When a copper vacancy (V_Cu) in stannite InZn2CuS4 (at the allowed chemical potentials that minimize its formation energy) is calculated with r2SCAN with HSE06 band edges, the formation energy with Fermi level at valence band top (charge 0) is 1.08 eV and the formation energy with Fermi level at valence band top (charge -1) is 1.21 eV. When GdAgGe (P-62m) is calculated with revPBE+D3, the energy of formation is -0.72 eV/atom. We ran r2SCAN+U on szmikite (MnSO4·H2O) and found that its quadrupole coupling size (H) is 0.222 MHz, its highest NQR line (H) is 0.171 MHz, its field gradient Vzz (S) is -1.07 ×10²¹ V/m², its field gradient's asymmetry (S) is 0.88, its quadrupole coupling size (S) is 1.80 MHz and its highest NQR line (S) is 1.01 MHz. When NH4BAsO4F (Cc) is calculated with r2SCAN meta-GGA, the refractive indices for light polarised (at θ = 13° from z and φ = 0° from x) is 1.569, the refractive indices for light polarised (at θ = 77° from z and φ = 180° from x) is 1.592 and the refractive indices for light polarised (along b) is 1.605. When CaAl9ZrO18B (P6_3/m, #176) is calculated with r2SCAN meta-GGA, the mean on site force constant (Ca) is 122 N/m, the mean on site force constant (Al) is 338 N/m, the mean on site force constant (Zr) is 441 N/m, the mean on site force constant (B) is 661 N/m and the mean on site force constant (O) is 301 N/m. We ran r2SCAN meta-GGA on BaSrCa2Si2O8 (P-3) and found that its density is 3.90 g/cm³, its energy above competing phases is 79 meV/atom and its cohesive energy is 6.09 eV/atom. When Mo2WTe6 (P-6m2, #187) is calculated with r2SCAN+rVV10, the electron density of states mass is 2.1 m_e, the effective density of conduction states at 300 K is 7.7e+19 per cm³, the distance to the next conduction band is 0.01 eV, the hole mass is 1.2 m_e, the hole density of states mass is 2.4 m_e and the effective density of valence states at 300 K is 9.2e+19 per cm³. When the VIr3/InP(110) interface is calculated with r2SCAN with HSE06 band edges (remark: this method failed its lab check), the electron barrier is 0.38 eV and the hole barrier is 0.95 eV. When Bi4Pd5 (C2/m, #12) is calculated with r2SCAN meta-GGA, the nearest neighbours (Pd–Pd) is 2.77 Å and the nearest neighbours (Pd–Bi) is 2.86 Å. We ran r2SCAN meta-GGA on Au2AgSc3 (P4/mmm, #123) and found that its shear modulus is 39.7 GPa, its Young's modulus is 106 GPa, its Poisson ratio is 0.33, its density is 9.02 g/cm³, its hydrostatic bulk modulus is 106 GPa and its universal anisotropy index is 0.64. When Zr8VSn2 (Immm) is calculated with r2SCAN meta-GGA, the magnetisation is 0.033 T and the spin polarisation at Fermi level is -13 %. We ran HSE06 hybrid DFT on rhodochrosite (MnCO3) and found that its volume is 10.4 Å³/atom. In the lab, it shows a volume of 10.28 Å³/atom (diffraction). When InCu2KF8 (I422, #97) is calculated with r2SCAN+U, the field gradient Vzz (F) is 10.8 ×10²¹ V/m² and the field gradient's asymmetry (F) is 0.40. When a film of orthorhombic Ba2ZnAs2(110) on tetragonal InGaAs2(100) [zincblende (110)] is calculated with r2SCAN+rVV10, the work of separation is 0.71 J/m², the shortest distance across is 2.75 Å and the interface dipole is -2.02 eV. We ran N12 on ordered Cu2GeTe0.5S0.5Se2 (Cm, #8) (periodic 1/1 multilayer) and found that its median energy of the optical transitions is 2.276 eV. We ran DFT (PBEsol) on Sn4AuAgLa4 (Cm, #8) and found that its density of states within about 0.2 eV of the Fermi level is 0.828 states/eV per atom. When Cu5RhCa6As6 (P-62m, #189) is calculated with HSE06 hybrid DFT, the density is 5.03 g/cm³ and the energy above competing phases is 44 meV/atom. When InSbS (Cm, #8) is calculated with r2SCAN+SOC (remark: The undoped crystal's own electrons and holes change the coefficient by 10 μV/K or more up to 10¹⁸ per cm³ at 900 K, and the second set's often at heavier doping and lower temperature too. Those values hang on the gap, and on giving electrons and holes the same relaxation time. r2SCAN usually makes a gap too narrow. HSE06 gives these bands a gap of 1.22 eV), the undoped Seebeck coefficient with scattering by density of states (600 K) is -681 μV/K and the undoped Seebeck coefficient with scattering by density of states (900 K) is -426 μV/K. When In2Ca5 (Ibam, #72) is calculated with r2SCAN meta-GGA, the plasmonic quality −ε1/ε2 at 633 nm is 0.40, the sunlight absorbed by an opaque piece is 42 %, the daylight through a 10 nm film is 32 %, the width of hyperbolic range is 0.00 eV and the mean interband ε2 from 800 to 2500 nm is 31. We ran r2SCAN+SOC on ordered SnSe0.5S0.5 (Pmn2_1, #31) (remark: The undoped crystal's own electrons and holes change the coefficient by 10 μV/K or more up to 10¹⁸ per cm³ at 900 K, and the second set's often at heavier doping and lower temperature too. Those values hang on the gap, and on giving electrons and holes the same relaxation time. r2SCAN usually makes a gap too narrow. HSE06 gives these bands a gap of 1.01 eV) and found that its undoped Seebeck coefficient (600 K) is -196 μV/K and its undoped Seebeck coefficient (900 K) is -174 μV/K. We ran DFT (PBEsol) on Ni3Ru (I4/mmm, #139) and found that its elastic constant C13 is 210.6 GPa, its elastic constant C33 is 371.6 GPa, its elastic constant C44 is 167.5 GPa, its Poisson's ratio (Hill average) is 0.306, its longitudinal speed of sound in a polycrystal is 6.378 km/s and its transverse speed of sound in a polycrystal is 3.371 km/s. We ran r2SCAN meta-GGA on a (11-20) slab of Mo2WTaC4 (P3m1, #156) (7.3 Å thick film) and found that its mean distance to the nearest neighbour is 2.109 Å, its distance between the film's outermost nuclei is 5.848 Å and its shortest distance between two atoms is 2.012 Å. When Al3V12C8 (P6_3/mcm, #193) is calculated with r2SCAN meta-GGA, the energy of formation is -0.64 eV/atom. When Al4NbZr (F-43m, #216) ((001) plane strained biaxially by -0.5%) is calculated with DFT (PBEsol), the lowest optical phonon at the zone centre (negative if imaginary) is 143.1 cm⁻¹.